First-principles data

* Tl$_{3}$SbS$_{3}$ (R3m): r²SCAN+rVV10 electron effective mass 0.70 m₀ [measured: electron mass 0.12 m_e (10 K, from exciton line shapes in wavelength-modulated reflection)]
* KLaS$_{2}$ (potassium lanthanum sulfide) (R$\bar{3}$m), at 3 GPa: DFT-PBEsol electron effective mass 0.59 m₀